crystal & space group & system & observed & method & result \\
\hline
LiRh$_2$Ge & Fm$\bar{3}$m, no. 225 & - & - & PBEsol, harmonic & ratio of the lowest phonon gap's upper edge to its lower (1 if there is no gap) by PBEsol 1.07; zero-point energy by PBEsol 45.8 meV per atom; vibrational entropy at 298 K by PBEsol 103.2 J/(mol K) \\
HfAuAl & Pnma, no. 62 & element: Au & - & r2SCAN, harmonic & ratio of the lowest phonon gap's upper edge to its lower (1 if there is no gap) by r2SCAN 1.56; zero-point energy by r2SCAN 29.8 meV per atom; vibrational entropy at 298 K by r2SCAN 111.3 J/(mol K); mean frequency of Au's vibrations by r2SCAN 98 cm⁻¹; mean force constant of Au by r2SCAN 139 N/m; root-mean-square displacement of Au along one axis at 0 K by r2SCAN 0.0319 Å \\
TlNiCoSe2 & I-4m2 & - & - & a learned potential, harmonic, at constant volume, on a structure that the potential relaxed and DFT didn't & harmonic heat capacity at 298 K by a learned potential 119.5 J/(mol K) \\
chalcopyrite LiGaTe2 & I-42d & - & linear thermal expansion coefficient = 9.8 10⁻⁶/K (chalcopyrite, 303 to 563 K, variable-temperature powder XRD) & PET-OMAD-S (machine-learned potential) & mean linear thermal expansion coefficient at 300 K 16.66 10⁻⁶/K; mean Grüneisen parameter at 300 K 1.053; heat capacity at constant pressure at 300 K 94.40 J/(mol K); entropy at 298.15 K 154.08 J/(mol K) \\
KBe$_2$Sb$_2$ & I4/mmm, no. 139 & - & - & PET-MAD, harmonic, at constant volume, on a structure that the potential relaxed and DFT didn't & harmonic heat capacity at 298 K by a learned potential 112.5 J/(mol K) \\
Ni2 Sn1 Tb1 & Fm$\bar{3}$m & - & - & PBEsol, quasi-harmonic to first order, at constant pressure, with the electrons' part, if any & heat capacity at constant pressure at 300 K by PBEsol 103.2 J/(mol K) \\
galena (lead sulfide) (PbS) & - & - & linear thermal expansion coefficient = 19 10⁻⁶/K (galena, 300 K), Grüneisen parameter = 1.98 (polycrystal, 320 K), heat capacity = 49.5 J/(mol K) (298.15 K, evaluated compilation), standard entropy = 91 J/(mol K) (cubic) & PET-OMAD-S (machine-learned potential) & mean linear thermal expansion coefficient at 300 K 22.45 10⁻⁶/K; mean Grüneisen parameter at 300 K 2.293; heat capacity at constant pressure at 300 K 50.70 J/(mol K); entropy at 298.15 K 92.40 J/(mol K) \\
KF & Fm-3m & - & linear thermal expansion coefficient = 31.7 10⁻⁶/K (NaCl structure, 300 K, dilatometer), Grüneisen parameter = 1.45 (298.15 K, thermodynamic), heat capacity = 11.79 cal/(mol K), standard entropy = 66.57 J/(mol K) (298 K) & DFT-PBE & mean linear thermal expansion coefficient at 300 K 35.53 10⁻⁶/K; mean Grüneisen parameter at 300 K 1.608; heat capacity at constant pressure at 300 K 49.90 J/(mol K); entropy at 298.15 K 68.70 J/(mol K) \\